First-principles data

[r2SCAN] K3Sc3SnS8 (R-3m): isochoric heat capacity (50 K) = 81 J/(mol K), isochoric heat capacity (100 K) = 206 J/(mol K), isochoric heat capacity (200 K) = 314 J/(mol K), isochoric heat capacity (298 K) = 344 J/(mol K), isochoric heat capacity (600 K) = 366 J/(mol K), isochoric heat capacity (1000 K) = 372 J/(mol K)
[r2SCAN] ScFe4Si2 (Pnnm): energy above hull = 20 meV/atom, cohesive energy = 4.96 eV/atom, states at Fermi level = 0.49 per eV per atom, unenhanced Sommerfeld coefficient = 8.12 mJ/(mol K²), density = 5.84 g/cm³
[r2SCAN] Sr2RhPd3In4 (P-4m2): energy above hull = 31 meV/atom, cohesive energy = 3.74 eV/atom, states at Fermi level = 0.50 per eV per atom, unenhanced Sommerfeld coefficient = 11.7 mJ/(mol K²), density = 7.59 g/cm³
[r2SCAN] MgPt4ZnAl2 (R-3m): energy above hull = 59 meV/atom, cohesive energy = 5.03 eV/atom, states at Fermi level = 0.36 per eV per atom, unenhanced Sommerfeld coefficient = 6.88 mJ/(mol K²), density = 13.2 g/cm³, formation energy with spin-orbit coupling = -0.856 eV/atom
[r2SCAN] Ti4SnBiN2 (P-6m2): energy above hull = 110 meV/atom, cohesive energy = 5.29 eV/atom, states at Fermi level = 0.60 per eV per atom, unenhanced Sommerfeld coefficient = 11.28 mJ/(mol K²), density = 7.57 g/cm³, formation energy with spin-orbit coupling = -1.045 eV/atom
[r2SCAN] PtP2O6 (Pmna): isochoric heat capacity (50 K) = 24.3 J/(mol K), isochoric heat capacity (100 K) = 54.0 J/(mol K), isochoric heat capacity (200 K) = 104.4 J/(mol K), isochoric heat capacity (298 K) = 138.6 J/(mol K), isochoric heat capacity (600 K) = 189.9 J/(mol K), isochoric heat capacity (1000 K) = 209.7 J/(mol K)
[r2SCAN] CaMgCd4 (C2/m): energy above hull = 23 meV/atom, cohesive energy = 1.58 eV/atom, states at Fermi level = 0.40 per eV per atom, unenhanced Sommerfeld coefficient = 5.58 mJ/(mol K²), density = 5.99 g/cm³
[r2SCAN] MgNi5As2 (Immm): energy above hull = 41 meV/atom, cohesive energy = 4.09 eV/atom, states at Fermi level = 0.59 per eV per atom, unenhanced Sommerfeld coefficient = 11.12 mJ/(mol K²), density = 7.37 g/cm³
[r2SCAN] SrMg2In3 (P63/mmc): energy above hull = 108 meV/atom, cohesive energy = 2.34 eV/atom, states at Fermi level = 0.48 per eV per atom, unenhanced Sommerfeld coefficient = 6.78 mJ/(mol K²), density = 4.97 g/cm³
[PBEsol+DMFT] Sc4AgNi2Li (R-3m): electronic heat capacity coefficient γ = 14.744 mJ/(mol K²)
[r2SCAN] V2WGe6 (C222): energy above hull = 114 meV/atom, cohesive energy = 4.55 eV/atom, states at Fermi level = 0.25 per eV per atom, unenhanced Sommerfeld coefficient = 5.22 mJ/(mol K²), density = 9.03 g/cm³, formation energy with spin-orbit coupling = -0.028 eV/atom
[PBEsol] SrMg2As2 (C2/m): mean linear thermal expansion coefficient at 300 K = 13.36 10⁻⁶/K, mean Grüneisen parameter at 300 K = 1.292, heat capacity at constant pressure at 300 K = 118.65 J/(mol K), entropy at 298.15 K = 163.60 J/(mol K)
[PBEsol+DMFT] Ni5LiP (P4/mmm), uniaxial strain ε = +4.5% along [110]: electronic heat capacity coefficient γ = 28.581 mJ/(mol K²)
[PBEsol+DMFT] Y3FeSn (Pm-3m): electronic heat capacity coefficient γ = 9.450 mJ/(mol K²)
[r2SCAN] gamma-brass Fe2Zn11: energy above hull = 13 meV/atom, cohesive energy = 1.97 eV/atom, states at Fermi level = 0.33 per eV per atom, unenhanced Sommerfeld coefficient = 10.1 mJ/(mol K²), density = 7.80 g/cm³
[r2SCAN] MgIn2F8 (C2/m): isochoric heat capacity (50 K) = 41 J/(mol K), isochoric heat capacity (100 K) = 108 J/(mol K), isochoric heat capacity (200 K) = 192 J/(mol K), isochoric heat capacity (298 K) = 230 J/(mol K), isochoric heat capacity (600 K) = 262 J/(mol K), isochoric heat capacity (1000 K) = 270 J/(mol K)
[r2SCAN+rVV10] B4 MgSe: volume at 300 K = 26.24 Å³/atom, density at 300 K = 3.27 g/cm³, static bulk modulus = 51 GPa, bulk modulus at 0 K = 50 GPa, bulk modulus at 300 K = 50 GPa, heat capacity at constant pressure at 300 K = 46.0 J/(mol K) [experimental value: MgSe (Fm-3m): bulk modulus 62.8 GPa (powder, energy-dispersive X-ray diffraction under pressure); MgSe (halite type, Fm-3m): density 4.27 g/cm³; MgSe (rock salt, Fm-3m): heat capacity 47.98 J/(mol K) (298 K)]
[r2SCAN] V3Rh2 (I4/mmm): energy above hull = 110 meV/atom, cohesive energy = 5.28 eV/atom, states at Fermi level = 1.11 per eV per atom, unenhanced Sommerfeld coefficient = 13.10 mJ/(mol K²), density = 8.82 g/cm³
[PBEsol] TiTe (P-6m2): entropy at 298.15 K = 62.48 J/(mol K)
[r2SCAN] D022 NbGa3: energy above hull = 0.0 meV/atom, cohesive energy = 4.08 eV/atom, states at Fermi level = 0.15 per eV per atom, unenhanced Sommerfeld coefficient = 1.40 mJ/(mol K²), density = 8.00 g/cm³
[PBEsol+DMFT] Nb2Co7, slab model of the (001) surface, ca. 12 Å thick: electronic heat capacity coefficient γ = 86.130 mJ/(mol K²)
[r2SCAN] CaPd2Al3 (Cmcm): energy above hull = 71 meV/atom, cohesive energy = 4.25 eV/atom, states at Fermi level = 0.39 per eV per atom, unenhanced Sommerfeld coefficient = 5.46 mJ/(mol K²), density = 5.00 g/cm³
[r2SCAN] ZrNiRuGa (F-43m): energy above hull = 78 meV/atom, cohesive energy = 5.39 eV/atom, states at Fermi level = 0.57 per eV per atom, unenhanced Sommerfeld coefficient = 5.40 mJ/(mol K²), density = 8.99 g/cm³
[r2SCAN] W2CrMn3 (R-3m): energy above hull = 158 meV/atom, cohesive energy = 4.69 eV/atom, states at Fermi level = 0.82 per eV per atom, unenhanced Sommerfeld coefficient = 11.58 mJ/(mol K²), density = 12.42 g/cm³, formation energy with spin-orbit coupling = 0.164 eV/atom